Computed values

Formula	Space group	Case	Functional	Remark	Result	lab value
chalcopyrite AgAlS2	I-42d	-	DFT (PBE)	-	volume 21.7 Å³/atom	volume 20.80 Å³/atom (diffraction)
Ni$_{3}$Fe	-	slab model of the (111) surface, about 8 Å thick, with platinum in place of the outermost nickel	DFT (PBEsol)	doubtful	net magnetic moment μ 0.26 μ_B/atom	-